At the r²SCAN+U level, FeH₂MnO₄ (space group Cc, No. 9) shows a ferromagnetic stabilization energy relative to the lowest competing magnetic order of -98 meV per magnetic atom.
At the r²SCAN+U fit to orders level, sodium manganese iron oxide (NaMnFeO₄) (space group Pc, No. 7) (transition: Curie) shows a Curie temperature TC in the mean-field approximation (energy-mapping method) of 141 K, a Weiss temperature θ from a fit to spin-configuration energies of -91 K and a magnon bandwidth W from a fit to the energies of magnetic configurations of 35 meV.
According to DFT (PBEsol), scandium silicide (Sc₂Si) (space group P6₃/mmc, No. 194) (fixed Sc₂Al cell) has a D(E) averaged from about 0.2 eV below to about 0.2 eV above EF of 1.385 states/eV per atom, a Drude plasma energy ħω_p averaged over directions of 3.349 eV, a basal-plane Drude plasma energy ħω_p of 2.522 eV, a Drude plasma energy ħω_p along the c axis of 4.575 eV, a (ρλ)_avg over directions of 11.07 10⁻¹⁶ Ω m² and a resistivity–mean free path product in the basal plane of 18.21 10⁻¹⁶ Ω m².
Experiment gives CrS3Sb (Pnma) a band gap of 0.9 eV (resistivity against temperature). At the PBEsol+DMFT at 600 K, paramagnetic level, CrS₃Sb (space group Pnma, No. 62) (double counting: following, kelvin: 600) shows a band gap of the paramagnetic state from DMFT of 1.2 eV, a max. long-lived local moment mz (DMFT, PM phase) of 3.1 μ_B and a largest equal-time local moment along one axis in DMFT of 3.33 μ_B.
Measurements on CsFeO2 (Pbca) find an ordered moment of 3.9 μB (for Fe, neutron powder diffraction). At the r²SCAN+U level, CsFeO2 (space group I-42d) shows a highest magnetic moment on any atom of 3.67 μ_B, a saturation magnetization of 0.00 T and a ferromagnetic stabilization energy relative to the lowest competing magnetic order of -344 meV per magnetic atom.
At the DFT (PBE) level, Nb2SbO7F (space group Amm2) shows a cell volume per atom of 12.5 Å^3/atom.
At the HSE06+D3 level, Cl₂HfS₂ (space group P-1, No. 2) shows a formation energy of -1.57 eV atom⁻¹.
According to r2SCAN meta-GGA, sodium cadmium arsenide (NaCdAs) (space group Pca2₁, No. 29) has a magnetic moment per atom of 0.00 Bohr magnetons per atom.
At the r2SCAN meta-GGA level, thallium copper oxide (TlCuO) (space group P2₁/m, No. 11) shows a density of 8.15 g cm⁻³, an E_compound − E_competing phases of 32 meV atom⁻¹, an E_coh of 3.50 eV atom⁻¹ and an electronic DOS g(EF) of 0.01 per eV per atom.
According to r2SCAN meta-GGA, cesium silver germanide (Cs₃AgGe₄) (space group Pmmn, No. 59) (temperature: 300) has a maximum directional lattice thermal conductivity at 300 K from the Boltzmann transport equation with r2SCAN of 0.67 W/(m K), a worst-direction phonon thermal conductivity kph at 300 K (Boltzmann transport, r2SCAN) of 0.29 W/(m K), a highest-to-lowest directional ratio of lattice thermal conductivity κl at 300 K obtained by solving the BTE with r2SCAN force constants of 2.34, an average lattice thermal conductivity κL at 300 K without isotope scattering (Boltzmann transport equation, r2SCAN) of 0.43 W/(m K), a mean fractional phonon linewidth ⟨Γ/ω⟩ at T = 300 K from r²SCAN of 5.9 % and a relative coherence contribution to the lattice thermal conductivity at 300 K (r2SCAN) of 20 %.
According to r2SCAN meta-GGA, a neutral vacancy on the indium sublattice in cubic AsIn (space group F-43m, No. 216) (32-atom supercell) (remark: doubtful: the moment doesn't fit the electron count, so bands are partly filled on this k-mesh) has a M_tot per cell of 1.888 μ_B and a maximum local spin moment of 0.166 μ_B.
At the r2SCAN meta-GGA level, magnesium vanadium nitride (Mg₂V₃N₅) (space group P-1, No. 2) shows a cell volume per atom of 9.2 Å^3/atom.
Experimentally, MnSe (Fm-3m) has a formation enthalpy of -154.9 kJ/mol. According to HSE06 hybrid DFT, NiAs-type MnSe has a formation energy of -1.05 eV atom⁻¹.
Experimentally, Al0.5In0.5N (alloy, wurtzite, P63mc) has an optical gap of 2.56 eV (film, sputtered on sapphire, degenerate n-type 10^20-10^21 cm-3, Burstein-Moss shifted). According to r²SCAN0, indium aluminum nitride (InAlN₂) (space group P3m1, No. 156) has a calculated Eg (direct) of 3.072 eV.
According to r2SCAN meta-GGA, Ca2IrH5 (space group I4mm) has a highest Γ-point phonon frequency without LO–TO splitting of 2037 cm⁻¹, a lowest optical phonon frequency of 153 cm⁻¹ and a vibrational frequency of hydrogen moving in phase with its own copies of 1209 cm⁻¹.
In the lab, MgAl2S4 (Pnma) shows a band gap of 4.33 eV (single crystal, 13 K, optical absorption). At the HSE06 hybrid DFT level, MgAl2S4 (space group Fd-3m) shows a calculated Eg of 3.50 eV.
When CuBr2 (C2/m) is measured, the density is 4.8 g/cm³ and the cohesive energy is 2.27 eV per atom (heats of formation). At the r2SCAN meta-GGA level, copper bromide (CuBr₂) (space group C2/m, No. 12) shows a density of 4.53 g cm⁻³ and an E_coh of 2.63 eV atom⁻¹.
In the lab, ClNa (Fm-3m) shows a band gap of 8.8 eV (single crystal, approximate, from Wannier-Mott exciton series limit). At the SCAN level, halite (ClNa) shows a calculated Eg (direct) of 6.058 eV.
At the r2SCAN meta-GGA level, LuPt2Ga2 (space group I4/mmm) shows an energy width of the hyperbolic regime of 0.00 eV, a C* (CIE L*C*h) of 34, a CIELAB L* of 82, a CIELAB red–green component of 2, a CIELAB yellow-blue coordinate b* of 34 and a minimum ħω_p over polarizations of 6.12 eV.
According to r²SCAN+rVV10, intermetallic YNi₂Al₃ (space group P6/mmm, No. 191) has a cell volume per atom of 15.6 Å^3/atom.
According to r2SCAN meta-GGA, CaLu4ON4 (space group I4/mmm) has a density of 10.08 g cm⁻³, an E_compound − E_competing phases of 9 meV atom⁻¹ and an E_coh of 6.43 eV atom⁻¹.
At the r²SCAN+rVV10 level, IIn₂LiTe₃ (space group Cm, No. 8) shows a formation energy of -0.65 eV atom⁻¹.
According to HSE06 hybrid DFT, B₂Na₂O₆Si (space group R-3m, No. 166) has a calculated Eg of 4.97 eV.
Experiment gives O2Si (amorphous, fused quartz) a shear modulus of 31 GPa (293 K) and a Young's modulus of 73 GPa. At the DFT (PBEsol) level, β-cristobalite O₂Si (space group I-42d, No. 122) shows a shear modulus (VRH average) of 29.11 GPa, a polycrystalline Young's modulus (Hill) of 61.52 GPa, an elastic stiffness c11 of 82.97 GPa, an elastic stiffness c12 of -39.29 GPa and an elastic stiffness c13 of 14.13 GPa.
Experimentally, CdSe (P63mc) has a band gap of 1.74 eV (300 K). According to r2SCAN meta-GGA, cadmoselite (CdSe) has a calculated Eg of 1.09 eV.
Experimentally, AgO (F-43m) has a volume of 13.96 Å³/atom (diffraction). At the r2SCAN meta-GGA level, zincblende AgO shows a cell volume per atom of 15.7 Å^3/atom.
According to r2SCAN meta-GGA, C₄CdN₄Pt (space group Immm, No. 71) has a magnetic moment per atom of 0.00 Bohr magnetons per atom.
At the PBEsol+SOC level, Al2AsSb (space group P-4m2) (remark: without LO-TO splitting) shows a highest-frequency Γ mode without LO–TO splitting of 355 cm⁻¹.
In the lab, BaSe (Fm-3m) shows a volume of 35.94 Å³/atom (diffraction). At the r²SCAN+rVV10 level, rock-salt BaSe (space group Fm-3m) shows a cell volume per atom of 36.1 Å^3/atom.
According to r2SCAN meta-GGA, potassium titanium tantalum oxide (KTiTaO₅) (space group P2₁/m, No. 11) has a magnetic moment per atom of 0.00 Bohr magnetons per atom.
According to r²SCAN+rVV10, IrPSe (space group Pmn21) has a cell volume per atom of 16.9 Å^3/atom.
According to PBEsol, Al2O3: α-Al2O3 with 1 C, 1 N and 1 O added, and 2 Al removed, in charge state −1, structure 50b215 has an energy referenced to the starting point of -2.40 eV.